First-principles data

Crystal  Space group  Case  measured  Theory  Remark  Result
HoCuZn2O4  P-3m1  -  -  DFT-HSE06  4f moments left out  net magnetic moment 0.0 μB per atom
Sr2P2O7 (strontium pyrophosphate)  C2/m  -  -  DFT-r2SCAN  elastically unstable  elastic constant (C46) 34.2 GPa
zircon-type LuVO4  I41/amd  on the r2SCAN structure  optical gap = 3.76 eV (at an unstated temperature, by optical absorption, on a single crystal)  B3LYP  -  calculated least direct gap 4.76 eV
Ce3O4Te  P4/mmm  -  -  r2SCAN+U  -  calculated band gap 0.0 eV
SnGeSe2  R3m  -  -  r2SCAN+rVV10  -  volume 25 Å³ per atom
L12 Au3Cu  -  -  volume = 17.07 Å³/atom (diffraction)  WC  -  volume 16 Å³ per atom
Al3OF7  Cmcm  -  -  G0W0 from r2SCAN  -  least direct gap by G0W0 from r2SCAN 11.64 eV; excess of the least direct gap over the band gap by G0W0 from r2SCAN 0.00 eV
α-quartz silica  P3_221  (Mg_Si + C_O) complex  -  PBE0  C_O–Mg_Si(-3) may not be converged  transition level above valence band (-2/-3) 6.85 eV
wurtzite aluminum nitride  P6_3mc  (N_i + Ge_Al) complex  -  DFT-r2SCAN  -  metastable transition level above valence band (0/-1) 4.16 eV; metastable transition level above valence band (-1/-2) 3.64 eV
K3OAt  Pm-3m  -  -  r2SCAN+rVV10 shifted to the HSE06 gap  -  refractive index at long wavelengths 1.80; electronic permittivity 3.25; refractive index at 589 nm 1.92; onset of direct absorption at 1 per μm 1.95 eV; calculated onset above band gap 0.04 eV; onset of direct absorption at 10 per μm 4.71 eV
Bi3AlO6  Cmc2_1  (130) face, terminated by O over Bi, from the bulk band edges  -  DFT-r2SCAN  -  surface electron affinity 2.5 eV
Mg2PtGaO6  R3  -  -  optB86b-vdW  doubtful: it includes the strain energy of another functional's geometry  formation energy -1.9 eV per atom
Mo2ReSnS8  Pmm2  ordered Pmm2 structure with 0% unlike-atom pairs  -  HSEsol  doubtful: it includes the strain energy of another functional's geometry  energy relative to the Pmm2 order with 57% unlike pairs -92.23 meV/atom
LiCa2AlSi2  P21/m  -  -  DFT-r2SCAN  -  net magnetic moment 0.0 μB per atom
Y6P2Te3S  C2/m  -  -  r2SCAN+rVV10  -  field gradient Vzz (P) -0.16 ×10²¹ V/m²; field gradient's asymmetry (P) 0.64; field gradient Vzz (S) 0.42 ×10²¹ V/m²; field gradient's asymmetry (S) 0.77; quadrupole coupling size (S) 0.707 MHz; highest NQR line (S) 0.387 MHz
Y6Ge2BiSe3  C2/m  -  -  r2SCAN+rVV10  -  colour CIELAB (L*) 65; colour CIELAB (a*) 2; colour CIELAB (b*) 0.00; colour CIELAB (C*) 2
In2Se (indium(I) selenide)  Cmcm  keeping the In2Te lattice  -  DFT-r2SCAN  -  lowest optical phonon at the zone centre (negative if imaginary) -46.35 cm⁻¹
NaCl-type lanthanum phosphide  -  electrons in the conduction band  -  r2SCAN + spin-orbit coupling  The undoped crystal's own electrons and holes change the coefficient by 10 μV/K or more up to 10¹⁹ per cm³ at 300 K, up to 10¹⁹ at 600 K and up to 10²⁰ at 900 K, and the second set's often at heavier doping and lower temperature too. Those values hang on the gap, and on giving electrons and holes the same relaxation time. r2SCAN usually makes a gap too narrow. HSE06 gives these bands a gap of 0.07 eV  highest power factor over relaxation time (300 K) 7.9 ×10¹⁰ W/(m K² s); highest power factor over relaxation time (600 K) 21 ×10¹⁰ W/(m K² s); highest power factor over relaxation time (900 K) 37 ×10¹⁰ W/(m K² s)
bilayer with GaSe on top of HfNCl  -  -  -  r2SCAN+rVV10  -  binding energy 12.35 meV/Å²; spacing 3.525 Å; interface dipole 0.056 eV
HgZn2S3  Fdd2  V_Hg center  -  r2SCAN with HSE06 band edges  -  emission width at 300 K (electron capture at charge -1) 0.33 eV
In4PSb3  P3m1  -  -  DFT-PBEsol  -  lowest optical phonon at the zone centre (negative if imaginary) 26.90 cm⁻¹
tetragonal Sr2Nb5O9 (001)/monoclinic Ga2O3 (100) interface  -  -  -  r2SCAN+rVV10  this method failed a lab check: work of separation  work of separation 1.57 J/m²
Ba4AsNI2  P2/m  -  -  r2SCAN+rVV10  -  distance to the next valence band 0.00 eV
PdCuAuAl  F-43m  -  -  DFT-r2SCAN  -  unscreened plasma energy of free electrons 8.66 eV; lowest plasmon 15.17 eV; plasmonic quality −ε1/ε2 at 633 nm 2.9; sunlight absorbed by an opaque piece 21 %; daylight through a 10 nm film 53 %; mean interband ε2 from 800 to 2500 nm 2.6